{"compound": "Br4CdTl2", "space_group": "Pbam, no. 55", "method": "r²SCAN+rVV10 shifted to the HSE06 gap", "n_a(589 nm)": 2.27, "b-axis refractive index at 589 nm": 2.18, "refractive index along the c axis at 589 nm": 2.19}
{"compound": "rock-salt terbium monotelluride", "measured": "volume 28.89 Å³/atom (diffraction)", "method": "MACE-MPA-0 (machine-learned potential)", "cell volume per atom [Å³ per atom]": 29.5}
{"compound": "B4N2PSb", "space_group": "Cm", "method": "rev-vdW-DF2", "cell volume per atom [Å³ per atom]": 11.4}
{"compound": "Ga16Rh7Ti6", "space_group": "Fm-3m, no. 225", "method": "r²SCAN", "avg. Bader charge (Ti) [e]": 1.27, "avg. Bader charge (Rh) [e]": -1.20, "avg. Bader charge (Ga) [e]": 0.05}
{"compound": "AgF7Ir", "space_group": "Pnma, no. 62", "method": "r²SCAN", "electron effective mass for density of states calculations [m_e]": 0.92, "300 K effective density of conduction-band states N_C [per cm³]": 2.2e+19, "gap to the next-higher conduction band in the same spin channel [eV]": 0.25, "hole effective mass m_p* [m_e]": 4.3, "m_dh* [m_e]": 9.0, "effective valence band density of states (300 K) [per cm³]": 6.7e+20}
{"compound": "PdPtS2", "space_group": "Pmmm, no. 47", "method": "r²SCAN", "formation energy [eV atom⁻¹]": -0.50}
{"compound": "Fm-3m CaTe(100)/Aea2 Si2CN4(100) heterojunction", "method": "r²SCAN+rVV10 with HSE06 band edges", "band offset VBM(film) − VBM(substrate) [eV]": 1.93, "band offset CBM(film) − CBM(substrate) [eV]": -1.81}
{"compound": "P2_1/m ZrTe3(001)/P-1 Ca2V2O7(001)", "method": "r²SCAN+rVV10", "minimum distance across the interface d_min [Å]": 2.97, "interface dipole barrier [eV]": 0.05}
{"compound": "C16H18Cl2O2Sn", "space_group": "P-1, no. 2", "method": "r²SCAN+rVV10 shifted to the HSE06 gap", "refractive index n at 37° from [100] (λ = 589 nm)": 1.72, "principal refractive index at 589 nm (axis inclined 46° to c)": 1.82, "n (λ = 589 nm, E at 18° to b)": 1.87}
{"compound": "Nd2O4SeSi", "space_group": "Pbcm, no. 57", "system": "at 600 kelvin", "method": "r²SCAN", "phonon frequency at which cumulative κ_lat reaches 50% of the total [1/cm]": 58, "phonon frequency at which cumulative κ_lat reaches 90% of the total [1/cm]": 334}
{"compound": "Ba7Cu3H17", "space_group": "P31c, no. 159", "method": "r²SCAN shifted to the HSE06 gap", "ordinary index n_o at 589 nm (E ⊥ c)": 2.22, "refractive index along the c axis at 589 nm": 2.21}
{"compound": "Ni(NO3)2 (nickelous nitrate)", "space_group": "Pa-3, no. 205", "method": "r²SCAN+U", "electric field gradient (EFG) V_zz at nickel nuclei [×10²¹ V/m²]": 0.00, "electric field gradient (EFG) V_zz at nitrogen nuclei [×10²¹ V/m²]": -1.04, "quadrupole asymmetry parameter for nitrogen": 0.00, "magnitude of the N quadrupole coupling constant [MHz]": 0.514, "highest pure quadrupole resonance frequency of nitrogen [MHz]": 0.385, "electric field gradient (EFG) V_zz at oxygen nuclei [×10²¹ V/m²]": 21.6}
{"compound": "O6PbRuTe", "space_group": "P312, no. 149", "system": "ε_biax = +2% in the (0001) plane", "method": "HSE", "remark": "without LO-TO splitting", "highest-frequency Γ mode without LO–TO splitting [1/cm]": 669}
{"compound": "CuN6O12PbTl2", "space_group": "Fmmm, no. 69", "method": "r²SCAN", "single-axis rms displacement u_rms (Tl, 298 K) [Å]": 0.206, "single-axis rms displacement u_rms (Pb, 298 K) [Å]": 0.115, "single-axis rms displacement u_rms (Cu, 298 K) [Å]": 0.116, "single-axis rms displacement u_rms (N, 298 K) [Å]": 0.132, "single-axis rms displacement u_rms (O, 298 K) [Å]": 0.162}
{"compound": "NiTiV2", "space_group": "P4mm, no. 99", "method": "r²SCAN", "Drude plasma frequency [eV]": 3.27, "Fermi-surface rms average of v_F [×10⁵ m/s]": 2.30, "product of resistivity and mean free path [×10⁻¹⁶ Ω m²]": 11.8, "lowest Drude plasma frequency [eV]": 3.14, "highest plasma frequency ω_p in any direction [eV]": 3.33, "ρλ along the most favorable axis [×10⁻¹⁶ Ω m²]": 10.9}
{"compound": "Fe2Ni3PtRe4", "space_group": "P4mm, no. 99", "method": "PBEsol+DMFT", "largest paramagnetic-state d-shell local moment at long times [μ_B]": 1.680, "largest unscreened (instantaneous) d-shell local moment [μ_B]": 2.212}
{"compound": "La2Mg3Rh2", "space_group": "C2/m, no. 12", "method": "r²SCAN", "Drude plasma frequency [eV]": 3.10, "Fermi-surface rms average of v_F [×10⁵ m/s]": 4.17, "product of resistivity and mean free path [×10⁻¹⁶ Ω m²]": 22.5, "lowest Drude plasma frequency [eV]": 2.79, "highest plasma frequency ω_p in any direction [eV]": 3.42, "ρλ along the most favorable axis [×10⁻¹⁶ Ω m²]": 19.6}
{"compound": "scheelite-type barium molybdate(VI)", "space_group": "I4_1/a, no. 88", "system": "Cl_O center, under the most favorable growth conditions for the defect", "method": "r²SCAN with HSE06 band edges", "energy of defect formation with the Fermi level at the gap centre [eV]": 1.11}
{"compound": "CrMg2O6Ta", "space_group": "P2_1/m, no. 11", "method": "r²SCAN+U", "electric field gradient (EFG) V_zz at chromium nuclei [×10²¹ V/m²]": -1.44, "quadrupole asymmetry parameter for chromium": 0.24, "magnitude of the Cr quadrupole coupling constant [MHz]": 5.23, "highest pure quadrupole resonance frequency of chromium [MHz]": 2.64, "electric field gradient (EFG) V_zz at tantalum nuclei [×10²¹ V/m²]": 27.4, "quadrupole asymmetry parameter for tantalum": 0.10}
{"compound": "Pnnm FeAs2(101)/I4/mmm Rb2HgO2(001)", "method": "r²SCAN+rVV10", "interfacial work of separation [J/m2]": 0.37, "minimum distance across the interface d_min [Å]": 3.49, "interface dipole barrier [eV]": 2.03}
{"compound": "HfZrO4", "space_group": "Pc", "system": "La on Hf's site next to Sr on Hf's site, an ordered alloy", "method": "HSE", "metastable (2-/3-) defect level above the top of the valence band [eV]": 1.21, "metastable (2-/3-) defect level below the bottom of the conduction band [eV]": 4.37}
{"compound": "Na3NbPb2S6", "space_group": "C2/m, no. 12", "method": "r²SCAN", "cell volume per atom [Å³ per atom]": 22.9}
{"compound": "CaPtAl9", "space_group": "P63/mmc", "method": "r²SCAN", "⟨V_Bader⟩(Ca) [Å³]": 15.5, "⟨V_Bader⟩(Pt) [Å³]": 37.9, "⟨V_Bader⟩(Al) [Å³]": 16.6}
{"compound": "CMg4N4", "space_group": "Pnma, no. 62", "method": "HSE", "calculated E_g [eV]": 3.23}